Computed values

In the lab, Ti2UO6 (C2/m) shows a formation enthalpy of -2978 kJ/mol (for the composition U₀.₉₇Ti₂.₀₃O₆, at 298 K, by oxide melt solution calorimetry). When brannerite-type Ti2UO6 is calculated with r2SCAN+U, the heat of formation is -3.44 eV per atom. We ran PBEsol on intermetallic MgPd4In3 [No. 229] and found that its heat of formation is -0.61 eV per atom. When SmOI [P4/nmm] is calculated with r2SCAN+rVV10, the heat of formation is -3.03 eV per atom. We ran r2SCAN+D3 on copper mercury hafnium telluride (Cu2HgHfTe4) [No. 111] and found that its heat of formation is -0.41 eV per atom. We ran PET-OMat-S (machine-learned potential) on Nb3CN [No. 160] and found that its heat of formation is -0.70 eV per atom. We ran r2SCAN+rVV10 on titanium tantalum sulfide (TiTaS4) [No. 12] and found that its heat of formation is -1.37 eV per atom. We ran WC on LaSi2NbO8 [No. 119] (remark: doubtful: it includes the strain energy of another functional's geometry) and found that its heat of formation is -2.81 eV per atom. We ran r2SCAN+rVV10 on ordered Cs1.5Na0.5Cl [No. 164] and found that its heat of formation is -1.48 eV per atom. We ran r2SCAN+rVV10 on lithium yttrium sulfide (LiYS2) [No. 166] and found that its heat of formation is -2.19 eV per atom. When FePS [No. 14] is calculated with r2SCAN, the heat of formation is -0.46 eV per atom. We ran r2SCAN+rVV10 on potassium cadmium arsenide (K4CdAs2) [No. 166] and found that its heat of formation is -0.53 eV per atom. When YbAs (Fm-3m) is measured, the formation enthalpy is -61.8 kcal/mol (NaCl structure). We ran r2SCAN+rVV10 on rocksalt YbAs and found that its heat of formation is -1.43 eV per atom. We ran PBE on CsB6 [Pm-3m] and found that its heat of formation is 0.17 eV per atom. We ran r2SCAN+D4 on BiI2Cl [No. 71] and found that its heat of formation is -0.72 eV per atom. When 4H-GaN [No. 186] is calculated with r2SCAN+rVV10, the heat of formation is -0.71 eV per atom. When CdBiO2I [No. 63] is calculated with r2SCAN+D4, the heat of formation is -1.16 eV per atom. We ran PBEsol on CdAu5 [F-43m] and found that its heat of formation is 0.05 eV per atom. When Bi3TlO4I2 [No. 38] is calculated with r2SCAN, the heat of formation is -1.11 eV per atom. We ran optB88-vdW on ordered Hf0.25Ti0.25Zr0.5N [No. 25] (2/2 SL) (remark: doubtful: it includes the strain energy of another functional's geometry) and found that its heat of formation is -1.86 eV per atom. In the lab, SnS (Pnma) shows a formation enthalpy of -100 kJ/mol (298 K). When zincblende SnS is calculated with r2SCAN+rVV10, the heat of formation is -0.08 eV per atom. We ran r2SCAN+rVV10 on sodium niobium nitride (NaNbN2) [No. 227] and found that its heat of formation is -0.98 eV per atom. When Bi2LaO4Cl [No. 123] is calculated with r2SCAN, the heat of formation is -2.18 eV per atom. When Y3Te4F [C2/m] is calculated with r2SCAN+rVV10, the heat of formation is -2.07 eV per atom. We ran r2SCAN+rVV10 on cesium tantalum telluride (CsTa3Te3) [No. 11] and found that its heat of formation is -0.56 eV per atom.